Calculated properties

crystal & space group & case & functional & remark & result & measured \\
\hline
Tl$_{2}$Sn & Cmcm & - & r²SCAN & - & magnetic moment per atom 0.00 Bohr magnetons per atom & - \\
Au$_{4}$Zn$_{3}$Al$_{5}$ & P$\bar{4}$2m & - & r²SCAN & - & ΔH$_{f}$ -0.35 eV/atom & - \\
DyCrB4 & Pbam & - & r²SCAN+rVV10 & - & atomic volume 9.7 A^3/atom & - \\
rock-salt RbF & Fm-3m & - & GW (G₀W₀@PBE) & - & theoretical energy gap 9.01 eV & band gap 10.5 eV (rocksalt, 80 K, direct, Γ15(3/2)-Γ1 interband threshold, optical absorption) \\
KCuSe & P63/mmc & - & an optimally tuned hybrid (PBE-based, with a spin-orbit correction) & - & theoretical difference between the minimum direct gap and the fundamental gap with the optimally tuned hybrid functional 0.00 eV & - \\
MgZnO$_{2}$ & P3m1 & - & rigid-ion Morse (force field) & - & atomic volume 11.8 A^3/atom & - \\
TlAuCl$_{6}$ & F$\bar{4}$3m & - & r²SCAN & - & atomic volume 29.9 A^3/atom & - \\
wurtzite AlN & P63mc & +2% biaxial strain in the (0001) plane & GGA-PBE & - & conduction-band effective mass 0.28 mₑ & - \\
LiScPt$_{2}$ & Fm$\bar{3}$m & wavelength: 633, thickness: 10 & PBEsol, for the best-conducting or the mean polarisation & above a zero of ε1 at 3.15 eV that is too damped to count & lowest plasmon energy for the electric field along the most conductive direction or averaged over directions 10.42 eV & - \\
NbGe$_{2}$ (niobium digermanide) & P6$_{2}$22 & - & a learned potential, quasi-harmonic to first order, on a structure that the potential relaxed and DFT didn't & - & mean linear thermal expansivity at 300 K calculated with a machine-learned force field (MLFF) 9.5 ppm/°C; mean linear thermal expansion coefficient from 300 to 1000 K predicted by a machine-learning potential 10.0 ppm/°C; Grüneisen γ (300 K, ML potential) 1.78; α$_{V}$ K$_{T}$ (300 K, ML potential) 4.31 MPa/K; axial thermal expansivity along a at T = 300 K using a machine-learned force field 9.5 ppm/°C; α$_{b}$ (300 K, MLIP) 9.5 ppm/°C & - \\
LiBi$_{2}$InTe$_{4}$ & R$\bar{3}$m & - & r²SCAN+rVV10 & - & D$_{calc}$ 6.98 g cm⁻³; formation energy ΔE$_{cp}$ relative to the most competing phases 48 meV per atom; cohesive energy (E$_{coh}$) 2.86 eV/atom & - \\
PaURh$_{2}$ & F$\bar{4}$3m & - & r²SCAN & - & largest site-resolved magnetic moment 1.05 Bohr magnetons; μ$_{0M}$ 0.20 T; absolute DOS spin polarization at E$_{F}$ 56 %; ferromagnetic stabilization energy relative to the lowest competing magnetic order 9 meV per magnetic atom & - \\
CuAu-ordered copper aluminium disulphide & - & - & r²SCAN+rVV10 & - & ΔH$_{f}$ -0.96 eV/atom & - \\
ZrSnTe & P4/nmm & - & r²SCAN & - & electrical resistivity at 300 K 37.7 μΩ·cm & - \\
yttrium hypocarbide electride & R$\bar{3}$m & - & r²SCAN+rVV10 & - & atomic volume 22.9 A^3/atom & volume 22.71 Å³/atom (diffraction) \\
LiCu$_{2}$Br$_{3}$ & Imm2 & - & HSE & - & theoretical energy gap 2.94 eV & - \\
Ba$_{2}$NdRuO$_{6}$ & C2/m & - & r²SCAN & 4f moments left out & magnetic moment per atom 0.00 Bohr magnetons per atom & - \\
zincblende zinc telluride & - & - & PET-OMat-S (machine-learned potential) & - & atomic volume 29.5 A^3/atom & volume 28.08 Å³/atom (diffraction) \\
KRbSn$_{2}$O$_{3}$ & R$\bar{3}$m & - & GGA-PBEsol & - & ΔH$_{f}$ -1.48 eV/atom & - \\
La$_{4}$OsBr$_{4}$ & C2/c & - & r²SCAN & - & ΔH$_{f}$ -1.50 eV/atom & - \\
MgZnSe2 & R3m & - & GGA-PBEsol & - & hole conductivity effective mass (directional harmonic mean) 0.309 mₑ; Voigt–Reuss–Hill shear modulus 19.96 GPa; VRH-averaged elastic modulus E 53.43 GPa; c$_{11}$ 87.61 GPa; c$_{12}$ 40.68 GPa & - \\
Na$_{6}$MgO$_{4}$ & P6$_{3}$mc & - & r²SCAN & - & atomic volume 13.1 A^3/atom & - \\
LuCu$_{4}$Ga & F$\bar{4}$3m & - & PBEsol, Reuss's bound at 300 K & - & Reuss lower bound on the bulk modulus at T = 300 K from GGA-PBEsol 121.8 GPa & - \\
InAlSb2 & R3m & - & PBE+D3(BJ) & - & atomic volume 32.1 A^3/atom & - \\